[GLLB-SC] Al2PAs in P3m1, +2.4% biaxial strain in the (0001) plane: calculated smallest direct gap = 2.960 eV
[RPBE] Li2CaPbO4 in I-42m: calculated smallest direct gap = 1.625 eV
[PBE+D4] Sb₄S₂TeSeI₄ in #6: calculated smallest direct gap = 1.067 eV
[GW (G0W0 from PBE)] Zn2SSe in P-4m2: calculated smallest direct gap = 2.291 eV
[GW (G0W0 from PBE)] rock-salt sodium hydride: calculated smallest direct gap = 7.035 eV
[HSEsol] BaCu₂Se₂ in #139: calculated smallest direct gap = 1.181 eV [experiment: BaCu2Se2 (Pnma): band gap 1.63 eV (diffuse reflectance)]
[PBE0@PBE] Ga₄Al₄P₇As in #156: calculated smallest direct gap = 2.742 eV
[HSE06 hybrid DFT] Cu₂ScGaO₄ in #164: calculated smallest direct gap = 3.684 eV
[DFT (PBEsol)] wurtzite cadmium sulphide, 4 GPa: calculated smallest direct gap = 1.208 eV [experiment: CdS (wurtzite, P63mc) at ambient pressure: band gap 2.41 eV (direct)]
[GW (G0W0 from PBE)] NaCl-type calcium selenide: calculated smallest direct gap = 4.643 eV [experiment: smallest direct gap 4.9 eV (at an unstated temperature)]
[HSE06@PBE] HfO2, (001) film, about 8 Å thick, with W for the outermost Hf: calculated smallest direct gap = 1.556 eV
[HSE06@PBE] PbAl₂HfO₆ in #155: calculated smallest direct gap = 4.624 eV